DFT results

formula; symmetry; case; functional; remark; maximum zone-center phonon frequency (no LO-TO splitting) [cm⁻¹]; experiment
orthorhombic Fe₃Pt₄Al; Pmmm; -; DFT (LDA); without LO-TO splitting; 275; -
orthorhombic Ti₂VSi₃; Amm2; -0.8% isotropic strain within the (100) plane; DFT (r2SCAN); without LO-TO splitting; 419; -
monoclinic Zn₃PdAg; C2/c; -; DFT (r2SCAN); without LO-TO splitting; 208; -
Cr2Tl; I4/mmm; -; DFT-PBEsol; without LO-TO splitting; 334; -
rhombohedral Cd₂Zn₅Te₇; R3m; -; bond-order (force field); without LO-TO splitting; 233; -
orthorhombic CoC₄N₂H₄Cl₂; Cmmm; -; r2SCAN+rVV10; "has imaginary modes; without LO-TO splitting"; 3244; -
hexagonal silver aluminum sulfide; P6₃/mmc; -; DFT-PBEsol; without LO-TO splitting; 490; -
monoclinic PtFePdNi; P2/m; -; SevenNet-0 (machine-learned potential); without LO-TO splitting; 215; -
tetragonal Ca₂PdH₄; I4/mmm; -; HSEsol; without LO-TO splitting; 1833; -
β-As2Te3; R-3m; -4.5% uniaxial strain along [0001], other dimensions held; rVV10; without LO-TO splitting; 181; unstrained As2Te3 (R-3m): highest zone-centre phonon = 198.3 cm⁻¹ (powder, 295 K, Raman scattering)
monoclinic MgH₄O₂Cl₂; C2/m; -; DFT-PBEsol; without LO-TO splitting; 3405; -
Ba2NiFe10Sn2O22; P-3m1; -; r2SCAN+U; without LO-TO splitting; 741; -
Sn2GeTe3; Immm; -; r2SCAN+rVV10; "has imaginary modes; without LO-TO splitting"; 124; -
orthorhombic Sc₃Bi₂Se; Immm; -; hybrid DFT (HSE06); without LO-TO splitting; 226; -
monoclinic C₁₂H₈MnN₂O₄; C2/c; -; r2SCAN+rVV10; without LO-TO splitting; 3251; -
tetragonal LaFe₂C₂; I4/mmm; +1.5% isotropic strain within the (001) plane; hybrid DFT (HSE06); without LO-TO splitting; 602; -